Calculated properties

Formula  Space group  System  Functional  Remark  Result  observed
hexagonal tricobalt nitride  -  phosphorus at the nitrogen position (P$_{\mathrm{N}}$), 1 in 6  PBEsol+DMFT  -  maximum long-time d-shell magnetic moment in the paramagnetic phase 0.527 μ_B; maximum equal-time d-shell moment 1.561 μ_B  -
rhombohedral SbSiTe3  R-3  N_Te  HSE06  -  (0/-) defect level above the top of the valence band 0.01 eV; (0/-) defect level below the bottom of the conduction band 0.91 eV  -
CoRh$_2$Se$_4$(001) surface  C2/m  outermost layer Rh, subsurface Se and, on the other side, outermost layer Se, subsurface Co  r²SCAN  -  surface energy averaged over both terminations 0.98 J/m²; average isotropic surface stress (positive = tensile) 1.8 N/m  -
C$_{14}$H$_{12}$ClIN$_2$O$_3$  P-1  -  r2SCAN+rVV10  -  calculated direct gap E$_g$,dir with spin-orbit coupling included 3.29 eV  -
AlCo$_4$Mo$_2$Ta  P-4m2  -  RPA@r2SCAN  -  formation energy 0.1 eV/atom  -
C$_{11}$H$_{10}$N$_2$O$_4$  P-1  -  r2SCAN+rVV10  -  avg. Bader charge (C) 0.48 e; avg. Bader charge (H) 0.24 e; avg. Bader charge (O) -1.25 e; avg. Bader charge (N) -1.35 e  -
CuCoAlO4  P4_122, No. 91  at 300 K  r2SCAN+U  -  lattice heat conductivity 29 W m-1 K-1; κ$_{lat}$ without phonon-isotope scattering 29 W m-1 K-1; lattice thermal conductivity at a grain size of 100 nm 12 W m-1 K-1; thermal diffusivity α (lattice only) 9.4 mm²/s; volumetric heat capacity at constant volume 3.08 MJ/(m³ K); C$_v$-weighted anharmonic phonon linewidth as % of frequency 0.71  -
ScGa3Al2N6  R3  neutral Al vacancy (site 1 of 2), 48-atom cell  HSE06  -  calculated largest energy gap near the Fermi level 1.777 eV; calculated E$_{LUMO}$ − E$_{HOMO}$ 0.744 eV; net spin magnetization integrated over the cell 3 μ_B; max. atomic spin moment m$_s$ 0.581 μ_B  -
GeN$_4$SiSr$_2$  I-4  on the lattice of Ca2GeSiN4  HSE06+BSE  -  E$_b$^exc of the direct-exciton ground state 0.536 eV; spectral position of the lowest-energy bright exciton 4.791 eV; n$_{BSE}$(589 nm) 2.310  -
Cu2ZnGeSe4  I-4  -  HSE06  -  formation energy -0.5 eV/atom  -
Ba2La4CuPtO10  Cmmm  -  r2SCAN+U  -  atomic volume 16 Å³/atom  -
Na4InIr3S8  R-3m  -  r²SCAN  -  m* of holes parallel to the (001) plane 1.6 m_0; hole effective mass along the c axis 2.4 m_0  -
B$_6$Cd$_4$O$_{13}$  I-43m  -  the Bethe-Salpeter equation (on r2SCAN's bands)  -  lowest singlet exciton binding energy from the Bethe–Salpeter equation 0.606 eV; E(S$_1$) − E(T$_1$) 63.1 meV; lowest bright exciton oscillator strength for optimally polarised light 3.58 per nm³; total oscillator strength of the first bright excitonic transition 3.58 per nm³; energy difference ΔE between the first non-dark singlet state and the lowest singlet state 0.000 meV; splitting between the lowest singlet and the lowest bright exciton 235 meV  -
As$_6$Ba$_2$O$_{11}$  P1  conduction electrons  r2SCAN + SOC  -  largest ratio of power factor to scattering time at 300 K 8.8 ×10¹⁰ W/(m K² s); largest ratio of power factor to scattering time at 600 K 11 ×10¹⁰ W/(m K² s); largest ratio of power factor to scattering time at 900 K 11 ×10¹⁰ W/(m K² s)  -
CaAl$_2$O$_4$ (calcium monoaluminate)  P2$_1$/c  silicon at the aluminum position (Si$_{\mathrm{Al}}$), site 4e at 0.23 0.06 0.37, in the growth that favours it most  r2SCAN with HSE06 band edges  further charges may be stable  energy of defect formation with the Fermi level at the gap centre -0.82 eV  -
cubic cadmium peroxide  Pa-3  -  r²SCAN  -  atomic volume 13 Å³/atom  -
Ba3CuPtO6  C2/c  at 300 K  r²SCAN  -  upper cut-off frequency enclosing 50% of the integrated spectral thermal conductivity κ(ω) for 100 nm grains 62 cm-1; upper cut-off frequency enclosing 90% of the integrated spectral thermal conductivity κ(ω) for 100 nm grains 179 cm-1  -
cubic spinel zinc gallium oxide(100) surface  -  another cut  r²SCAN  may be polar  surface energy γ 1.9 J/m²  -
LiTl3V2Cl9  C2/m  -  HSE06  -  calculated lowest direct bandgap 0.69 eV; calculated SOC-corrected band gap 0.65 eV  -
Co$_2$NiSc$_3$Sn$_3$  P-62m  -  r²SCAN  -  elastic stiffness constant C$_{11}$ 200 GPa; elastic stiffness constant C$_{12}$ 65.2 GPa; elastic stiffness constant C$_{13}$ 82.1 GPa; elastic stiffness constant C$_{33}$ 139 GPa; elastic stiffness constant C$_{44}$ 78.2 GPa  -
ClHSeZr  R3m  -  r2SCAN+rVV10  -  effective mass of electrons 1.20 m_0  -
BaCuPt  P-6m2  -  optB88-vdW  -  mean density of states in a window of roughly ±0.4 eV centred on E$_F$ 0.432 states/eV per atom  -
LiNiAcF6  P312  -  r2SCAN+U  -  effective mass of electrons 24.00 m_0  -
NbPRh  P-62m  -  r²SCAN  -  CIE L* 76; redness (a*) 5; CIE 1976 b* coordinate 3; C* value in CIELAB color space 6  -
AgCuIn2S4  I-4  neutral Ag vacancy, Ag-rich  r²SCAN  -  formation energy before geometry optimization 0.83 eV  -
NiPd$_3$Zn$_4$  I4/mmm  -  r²SCAN  -  avg. Bader charge (Ni) -0.15 e; avg. Bader charge (Pd) -0.51 e; avg. Bader charge (Zn) 0.42 e  -
Ir$_2$ZnZr  P4/mmm  +0.75% biaxial strain in the (110) plane  r²SCAN  -  atomic volume 16 Å³/atom  -
IrMo$_3$V$_4$  P4/mmm  -  r²SCAN  -  number of electrons in occupied 3d states per V atom 3.8; centre of gravity of the occupied V 3d states with respect to the Fermi energy -2.14 eV; number of electrons in occupied 4d states per Mo atom 5.4; centre of gravity of the occupied Mo 4d states with respect to the Fermi energy -2.47 eV; number of electrons in occupied 5d states per Ir atom 7.8; centre of gravity of the occupied Ir 5d states with respect to the Fermi energy -4.04 eV  -
CoGe$_2$Pd  P2$_1$/c  2 + 2 superlattice  HSE06  doubtful: it includes the strain energy of another functional's geometry  formation energy -0.3 eV/atom  -
Nb2V3Fe  R-3m  +1.6% biaxial strain in the (0001) plane  LDA  -  calculated band gap E$_g$ 0.0 eV  -
rock-salt RbH  Fm-3m  -  optB88-vdW  -  unit-cell edge length a 5.936 Å  a = 6.026 Å (298 K, diffraction)
Co$_2$Ga$_2$Sn(10-10) surface  P-3m1  outermost layer Sn, subsurface CoGa and, on the other side, outermost layer CoGa, subsurface CoGa  r²SCAN  -  surface energy averaged over both terminations 1.14 J/m²; average isotropic surface stress (positive = tensile) 1.5 N/m  -